Simulation summary

When GeTe4 in I-42d is calculated with r2SCAN+rVV10, the modulus of rigidity (G) is 11 GPa and the modulus of elasticity is 26 GPa.

We ran r²SCAN on Co7Fe in Im-3m and found that its modulus of rigidity (G) is 108 GPa and its modulus of elasticity is 275 GPa.

When CaMg3O4 in Cmmm is calculated with r²SCAN, the modulus of rigidity (G) is 108 GPa, the modulus of elasticity is 262 GPa, the Poisson's ratio (μ) is 0.21, the ρ is 3.51 g cm⁻³, the modulus of hydrostatic compression is 149 GPa and the AU is 0.10.

When LiV2(PO4)3 in P21/c is calculated with r2SCAN+U, the modulus of rigidity (G) is 58.4 GPa, the modulus of elasticity is 139 GPa, the Poisson's ratio (μ) is 0.19, the ρ is 3.14 g cm⁻³, the modulus of hydrostatic compression is 73.2 GPa and the AU is 0.27.

We ran r²SCAN on CoMn2Ru in Imm2 and found that its modulus of rigidity (G) is 71.4 GPa, its modulus of elasticity is 186 GPa, its Poisson's ratio (μ) is 0.30, its ρ is 8.62 g cm⁻³, its modulus of hydrostatic compression is 156 GPa and its AU is 3.2.

When MnPd9Ga2 in P4/mmm is calculated with r²SCAN, the modulus of rigidity (G) is 45.0 GPa, the modulus of elasticity is 124 GPa, the Poisson's ratio (μ) is 0.38, the ρ is 10.8 g cm⁻³, the modulus of hydrostatic compression is 171 GPa and the AU is 2.3.

When CuMn2F9 in P-3m1 is calculated with r2SCAN+U, the modulus of rigidity (G) is 46.1 GPa, the modulus of elasticity is 121 GPa, the Poisson's ratio (μ) is 0.32, the ρ is 3.50 g cm⁻³, the modulus of hydrostatic compression is 110 GPa and the AU is 2.2.

When Mn2VSe6 in C2/m is calculated with r2SCAN+rVV10, the modulus of rigidity (G) is 15.1 GPa, the modulus of elasticity is 39.7 GPa, the Poisson's ratio (μ) is 0.32, the ρ is 5.47 g cm⁻³, the modulus of hydrostatic compression is 31.0 GPa and the AU is 4.5.

When GaSnV6 in Pm-3 is calculated with r²SCAN, the modulus of rigidity (G) is 72.3 GPa, the modulus of elasticity is 182 GPa, the Poisson's ratio (μ) is 0.26, the ρ is 6.86 g cm⁻³, the modulus of hydrostatic compression is 125 GPa and the AU is 0.12.

When Pd6SnTa in P4/mmm is calculated with r²SCAN, the modulus of rigidity (G) is 75.0 GPa, the modulus of elasticity is 198 GPa, the Poisson's ratio (μ) is 0.32, the ρ is 12.5 g cm⁻³, the modulus of hydrostatic compression is 188 GPa and the AU is 0.24.

We ran r²SCAN on Mg5Sc4Zr in P4/mmm and found that its modulus of rigidity (G) is 30.8 GPa, its modulus of elasticity is 78.0 GPa, its Poisson's ratio (μ) is 0.27, its ρ is 2.84 g cm⁻³, its modulus of hydrostatic compression is 55.7 GPa and its AU is 5.0.

When beryllium oxide (BeO) in Pm-3n is calculated with r²SCAN, the modulus of rigidity (G) is 97.6 GPa, the modulus of elasticity is 248 GPa, the Poisson's ratio (μ) is 0.27, the ρ is 2.49 g cm⁻³, the modulus of hydrostatic compression is 180 GPa and the AU is 1.2. As measured, BeO (P63mc) has a Young's modulus of 400 GPa (ceramic, hot pressed), a Poisson's ratio of 0.26 (ceramic, 99.5% BeO) and a density of 3.01 g/cm³ (theoretical density). As measured, BeO (bromellite, P63mc) has a shear modulus of 162 GPa (298 K). As measured, BeO (wurtzite (B4), P63mc) has a bulk modulus of 249 GPa (300 K, ultrasonic).

When GeNTe in Cm is calculated with r2SCAN+rVV10, the modulus of rigidity (G) is 8.3 GPa, the modulus of elasticity is 20.7 GPa, the Poisson's ratio (μ) is 0.24, the ρ is 4.01 g cm⁻³, the modulus of hydrostatic compression is 9.0 GPa and the AU is 7.6.

When C12H26N6O8 in P-1 is calculated with r2SCAN+rVV10, the modulus of rigidity (G) is 10.5 GPa, the modulus of elasticity is 27.6 GPa, the Poisson's ratio (μ) is 0.32, the ρ is 1.56 g cm⁻³, the modulus of hydrostatic compression is 17.9 GPa and the AU is 13.

We ran r²SCAN on S4Y2Zn in Pnma and found that its modulus of rigidity (G) is 29.5 GPa, its modulus of elasticity is 77.6 GPa, its Poisson's ratio (μ) is 0.32, its ρ is 3.67 g cm⁻³, its modulus of hydrostatic compression is 70.1 GPa and its AU is 0.03.

We ran r²SCAN on AsPSnZn in R3m and found that its modulus of rigidity (G) is 36.2 GPa, its modulus of elasticity is 90.9 GPa, its Poisson's ratio (μ) is 0.26, its ρ is 5.02 g cm⁻³, its modulus of hydrostatic compression is 61.8 GPa and its AU is 0.63.